DFT results

| compound | space group | system | expt. | theory | volume per atom [Å³ per atom] |
|---|---|---|---|---|---|
| TiPdP8 | #163 | - | - | r²SCAN | 16.0 |
| PtCu3 | #221 | -1.2% uniaxial strain along [001] | - | PBEsol | 12.3 |
| Pt | Fm-3m | +2.4% biaxial strain in the (001) plane | unstrained Pt (Fm-3m): volume = 15.09 Å³/atom (diffraction) | PBEsol | 15.2 |
| ordered Sc0.5Ga0.5N | #160 | - | - | PBE | 13.3 |
| BaCuInSe3 | #63 | - | - | r²SCAN | 25.1 |
| FeMoO4 | #109 | - | - | PBE+U | 11.2 |
| In2AlSb3 | #156 | - | - | PBEsol | 32.8 |
| Tl2SrO2 | R-3m | - | - | HSE06 | 21.6 |
| Cu3Au-type HfRh3 | - | - | volume = 14.96 Å³/atom (diffraction) | LDA | 14.4 |
| Pb2OF2 | #132 | - | Pb2OF2 (P42/nmc): volume = 19.02 Å³/atom (diffraction) | r²SCAN | 20.4 |
| HfIBr2 | #38 | - | - | HSEsol | 36.3 |
| Tl2ZnSe4 | #227 | - | - | HSE06+D3 | 25.2 |